r2SCAN meta-GGA gives SrPt4Ga2Al (R-3m) a calculated energy gap including spin-orbit interaction of 0.00 eV.
r2SCAN+rVV10 predicts that NbMoTe4 (C2/m) has a magnitude of ms(Mo) with SOC of 1.27 Bohr magnetons.
rVV10 gives CoZnI3Br (P1) an incompressibility of 11 GPa.
HSE06 hybrid DFT gives a silicon–calcium defect pair (SiAl–CaAl) in wurtzite aluminum nitride (P63mc) an E_bind (energy cost of separating the pair) for Fermi level at the valence band maximum of -0.08 eV, an E_bind (energy cost of separating the pair) for Fermi level in the middle of the gap of 0.69 eV, an E_bind (energy cost of separating the pair) for Fermi level at the conduction band minimum of 0.57 eV and an E_bind (energy cost of separating the pair) for neutral pair from neutral constituents of 5.26 eV.
r2SCAN+U predicts that NiAu2F8 (P21/c) has a hole effective mass along b of 2.5 m_e, a valence-band hole effective mass at an angle of 28° to a of 8.7 m_e and a hole effective mass at 28° from the normal to the ab plane of 24 m_e.
r2SCAN meta-GGA predicts that RhIrZnGe (F-43m) has an unscreened Drude ħω_p of 4.89 eV, an energy of the lowest-lying plasmon of 19.59 eV, a solar energy absorption of an opaque layer of 45 %, a daylight transmittance of a 10 nm film of 23 % and an average interband ε₂ between 800 and 2500 nm of 27.
r2SCAN meta-GGA predicts that Sc4In2CN (P-3m1) has a C_abs/V of a small sphere in water (400–700 nm) of 21 μm²/μm³ and a C_abs/V of a small sphere in water (700–1350 nm) of 6.1 μm²/μm³.
r2SCAN shifted to the HSE06 gap gives Dy3CuGeSe7 (P63) a no(589 nm) of 3.15 and a real part of the refractive index for E ∥ c at 589 nm of 3.06.
r2SCAN meta-GGA gives the Ti 2p photoelectron line of Sr2Ti3O8 (C2/m) (reference: titanium, in space group 194) a binding energy with respect to the top of the valence band of 455.23 eV, a core-level binding energy shift of 1.43 eV, an initial-state CLS of -0.52 eV and a core-level shift due to final-state effects of 1.95 eV.
r2SCAN meta-GGA gives Sr2La4Sn3O2 (I4/mmm) a magnitude of the La quadrupole coupling constant of 39.3 MHz, a highest zero-field quadrupole resonance frequency of the La nuclei of 8.18 MHz, a Vzz at the O nucleus of 0.87 ×10²¹ V/m², an EFG asymmetry parameter η at the O site of 0.00, a magnitude of the O quadrupole coupling constant of 0.541 MHz and a highest zero-field quadrupole resonance frequency of the O nuclei of 0.162 MHz.
r2SCAN with spin–orbit coupling gives La2GeI2 (P-3m1) (remark: The undoped crystal's own electrons and holes change the coefficient by 10 μV/K or more up to 10¹⁹ per cm³ at 600 K and up to 10²⁰ at 900 K, and the second set's often at heavier doping and lower temperature too. Those values, of which some even have their sign reversed, hang on the gap, and on giving electrons and holes the same relaxation time. r2SCAN usually makes a gap too narrow. HSE06 gives these bands a gap of 0.55 eV) an intrinsic thermopower at 300 K of -496 μV/K, an intrinsic thermopower at 600 K of -277 μV/K and an intrinsic thermopower at 900 K of -214 μV/K.
G₀W₀@HSE06 with spin-orbit coupling gives Bi4O7 (P-1) an E_inv (G0W0, negative for inverted bands) of 3.03 eV and a class margin from G₀W₀ quasiparticle energies of 3.03 eV.
r2SCAN+rVV10 predicts that HfO2(110) (polar orthorhombic hafnia type) with a Ni(001) overlayer has an equilibrium interface separation deq of 1.99 Å.
r2SCAN with HSE06 band edges gives substitutional praseodymium on the indium site in AlIn₃P₄ (P4̄3m, No. 215) (in the growth that favours it most) a defect formation energy at mid-gap of 1.96 eV.
r2SCAN meta-GGA predicts that Rh9Ir2Zn (P4/mmm) has an elastic constant C11 of 435 GPa, an elastic constant C12 of 204 GPa, an elastic constant C13 of 200 GPa, an elastic constant C33 of 414 GPa, an elastic constant C44 of 170 GPa and an elastic constant C66 of 184 GPa.
r2SCAN meta-GGA gives a (001)-oriented Ag2B2SeS3 surface (C2) (Ag termination above Se and, on the other side, S termination above B) a surface energy γ̄ (mean of top and bottom surfaces) of 0.30 J/m², an energy of the lowest unoccupied surface state below the CBM of 0.58 eV and a mean tensile surface stress τ (in-plane average) of 0.9 N/m.
HLE17 gives Rb2PbCd2Te4 (C2/m) (remark: doubtful) an electron band mass of 0.47 m_e.
OFR2 gives titanium monoselenide (TiSe) (P63/mmc) a V/N of 16.8 A^3/atom. Measurements on TiSe (P63/mmc) find a volume of 17.06 Å³/atom (diffraction).
r2SCAN+rVV10 predicts that Ti2CCl2/single-layer PbI2 has an unrelaxed W_sep of 0.175 J/m², an interfacial separation d_int of 3.53 Å, a contact work function of 4.88 eV and a vacuum level shift on adding the 2D layer of 0.0260 eV.
DFT (PBEsol) gives a (10-10)-oriented Y3AuAl3Si2 surface (P-62m) (thickness t = 6.0 Å) a surface formation energy of 1.31 J/m².
DFT (PBEsol) gives a (110)-oriented slab of HgZnS2 (around 8 Å in thickness, indices relative to the ordered structure's axes, outermost S exchanged for Te) a VBM depth below vacuum of 5.34 eV.
r2SCAN+rVV10 predicts that RbLuMnTe3 (Cmcm) has an electron DOS mass mde of 3.4 m_e, a conduction band effective density of states Nc at 300 K of 1.6e+20 per cm³, a spacing of the two lowest conduction bands in the spin channel of the CBM of 0.00 eV, a mh* of 0.75 m_e, a m*_DOS,h of 1.0 m_e and a Nv at 300 K of 2.6e+19 per cm³.
r2SCAN meta-GGA gives Pd5Te2 (C2/m) a near-Fermi-level density of states (DOS, window half-width ≈ 0.4 eV) of 0.516 states/eV per atom.
r2SCAN meta-GGA gives RbCu4S3 (P4/mmm) a total magnetic moment per atom of 0.00 μ_B/atom.